a hybrid's calculation of manganese's light (HSE06 ΔSCF on r2SCAN+U's structure, scaled to measurement) gives CaGeF6 [R-3] a luminescence energy of divalent manganese of 2.43 eV.
a hybrid's calculation of manganese's light (HSE06 ΔSCF on r2SCAN+U's structure, scaled to measurement) gives Mg7Al22O40 [No. 8] (ion: Mn2+) a luminescence energy of divalent manganese of 2.246 eV.
a hybrid's calculation of manganese's light (HSE06 ΔSCF on r2SCAN+U's structure, scaled to measurement) gives SrCdB2O5 [P21/c] a luminescence energy of divalent manganese of 1.91 eV.
a hybrid's calculation of manganese's light (HSE06 ΔSCF on r2SCAN+U's structure, scaled to measurement) predicts that CaLu2O4 [Cmcm] has a luminescence energy of divalent manganese of 1.68 eV.